Q: What does PBEsol give for MgNiAs in F-43m?
A: The lowest Γ-point phonon frequency excluding acoustic modes (imaginary reported as negative) is 175.0 cm⁻¹, the coefficient of linear expansion at 300 K averaged over the three principal axes is 15.43 ×10⁻⁶ K⁻¹, the mode-averaged Grüneisen parameter at T = 300 K is 1.910, the constant-pressure heat capacity at 300 K is 72.03 J/(mol K) and the entropy S at T = 298.15 K is 91.65 J/(mol K).

Q: What does PBEsol give for cubic BAs in F-43m?
A: The coefficient of linear expansion at 300 K averaged over the three principal axes is 3.930 ×10⁻⁶ K⁻¹, the mode-averaged Grüneisen parameter at T = 300 K is 0.796, the constant-pressure heat capacity at 300 K is 34.38 J/(mol K) and the entropy S at T = 298.15 K is 31.68 J/(mol K).
Experimentally, it has a linear thermal expansion coefficient of 4.2 10⁻⁶/K (cubic), a Grüneisen parameter of 0.84 (300 K, from measured expansion), a heat capacity of 32.382 J/(mol K) (298.15 K) and a standard entropy of 31.5 J/(mol K) (298 K).

Q: What does r2SCAN+rVV10, harmonic give for BeCN2 in I-4m2?
A: The edge wavenumber ratio ν_high/ν_low for the first gap in the r2SCAN lattice vibration spectrum (1 in the absence of a gap) is 1.09, the zero-point vibrational energy (ZPVE) from the r2SCAN meta-GGA is 131.4 meV atom⁻¹, the S_vib(298 K, r2SCAN) is 39.2 J/(mol K) and the constant-volume heat capacity at 298 K (r2SCAN, harmonic approximation) is 53.2 J/(mol K).

Q: What does PBEsol, quasi-harmonic to first order, at constant pressure, with the electrons' part, if any give for Dy3Hg3Sn2 in Cmcm?
A: The molar heat capacity Cp at 300 K using the PBEsol functional is 205.6 J/(mol K).

Q: What does PBEsol, quasi-harmonic to first order, at constant pressure, with the electrons' part, if any give for Nb3B3C in Cmcm?
A: The molar heat capacity Cp at 300 K using the PBEsol functional is 122.5 J/(mol K).

Task: estimate the PET-OMAD-S (machine-learned potential) result for AlSb (aluminum antimonide).
Answer: coefficient of linear expansion at 300 K averaged over the three principal axes 2.378 ×10⁻⁶ K⁻¹, mode-averaged Grüneisen parameter at T = 300 K 0.274, constant-pressure heat capacity at 300 K 45.50 J/(mol K) and entropy S at T = 298.15 K 65.32 J/(mol K)
In experiments on it, the linear thermal expansion coefficient is 3.7 10⁻⁶/K (zincblende, 300 K), the Grüneisen parameter is 0.6 (high-temperature value, thermal expansion), the heat capacity is 48.4 J/(mol K) (273 K) and the standard entropy is 15.53 cal/(mol K) (298 K).

Task: estimate the PBEsol result for YGaN2 in P3m1.
Answer: lowest Γ-point phonon frequency excluding acoustic modes (imaginary reported as negative) 119.4 cm⁻¹, coefficient of linear expansion at 300 K averaged over the three principal axes 5.304 ×10⁻⁶ K⁻¹, linear thermal expansivity normal to the c-axis at 300 K 10.40 ×10⁻⁶ K⁻¹, CTE ∥ c at 300 K -4.892 ×10⁻⁶ K⁻¹, mode-averaged Grüneisen parameter at T = 300 K 0.921 and constant-pressure heat capacity at 300 K 78.56 J/(mol K)

Task: estimate the PBEsol, quasi-harmonic to first order, at constant pressure result for zinc-blende AlP in F-43m.
Answer: molar heat capacity Cp at 300 K using the PBEsol functional 41.4 J/(mol K)
In experiments on it, the heat capacity is 42.14 J/(mol K) (300 K, handbook value).

Task: estimate the LDA result for B2 MgAg.
Answer: coefficient of linear expansion at 300 K averaged over the three principal axes 19.19 ×10⁻⁶ K⁻¹, mode-averaged Grüneisen parameter at T = 300 K 2.050, constant-pressure heat capacity at 300 K 49.12 J/(mol K) and entropy S at T = 298.15 K 73.90 J/(mol K)
Experiment gives MgAg (Pm-3m) a linear thermal expansion coefficient of 21 10⁻⁶/K (293 K) and a heat capacity of 50.2 J/(mol K) (298 K).

Task: estimate the PET-OMAD-S (machine-learned potential) result for SiC (silicon carbide) in P3m1.
Answer: entropy S at T = 298.15 K 18.544 J/(mol K)
Experiment gives SiC (phase not stated) a standard entropy of 3.94 cal/(mol K) (298 K).

Q: What does PET-OMAD-S (machine-learned potential) give for BaMg2Sb2 in P-3m1?
A: The lowest Γ-point phonon frequency excluding acoustic modes (imaginary reported as negative) is 70.34 cm⁻¹, the coefficient of linear expansion at 300 K averaged over the three principal axes is 13.92 ×10⁻⁶ K⁻¹, the linear thermal expansivity normal to the c-axis at 300 K is 4.261 ×10⁻⁶ K⁻¹, the CTE ∥ c at 300 K is 33.22 ×10⁻⁶ K⁻¹, the mode-averaged Grüneisen parameter at T = 300 K is 1.236 and the constant-pressure heat capacity at 300 K is 121.40 J/(mol K).

Q: What does PBEsol give for tetragonal NiZn?
A: The lowest Γ-point phonon frequency excluding acoustic modes (imaginary reported as negative) is 224.8 cm⁻¹, the coefficient of linear expansion at 300 K averaged over the three principal axes is 12.94 ×10⁻⁶ K⁻¹, the mode-averaged Grüneisen parameter at T = 300 K is 1.974, the constant-pressure heat capacity at 300 K is 48.08 J/(mol K) and the entropy S at T = 298.15 K is 60.78 J/(mol K).

Task: estimate the PBEsol result for Ta3V in Fm-3m.
Answer: coefficient of linear expansion at 300 K averaged over the three principal axes 7.188 ×10⁻⁶ K⁻¹, mode-averaged Grüneisen parameter at T = 300 K 1.750, constant-pressure heat capacity at 300 K 101.20 J/(mol K) and entropy S at T = 298.15 K 154.52 J/(mol K)

Q: What does PET-OMAD-S (machine-learned potential) give for delafossite CuGaO2 in R-3m (at 15 GPa)?
A: The entropy S at T = 298.15 K is 79.44 J/(mol K).
In the lab, CuGaO2 (R-3m) at ambient pressure shows a standard entropy of 83.3 J/(mol K) (298 K).

Q: What does a learned potential, harmonic, on a structure that the potential relaxed and DFT didn't give for CaB2O4 (calcium metaborate) in C2/c?
A: The ω_upper/ω_lower of the lowest phonon gap (MLIP, 1 if none) is 1.11, the ZPE (MLIP) is 111.4 meV atom⁻¹ and the harmonic lattice entropy at 298 K from ML force field phonons is 102.2 J/(mol K).
In experiments on CaB2O4 (Pbcn), the standard entropy is 105.02 J/(mol K) (298 K).

Task: estimate the PBEsol result for zinc-blende boron antimonide (BSb).
Answer: coefficient of linear expansion at 300 K averaged over the three principal axes 4.533 ×10⁻⁶ K⁻¹, mode-averaged Grüneisen parameter at T = 300 K 0.839, constant-pressure heat capacity at 300 K 37.36 J/(mol K) and entropy S at T = 298.15 K 41.72 J/(mol K)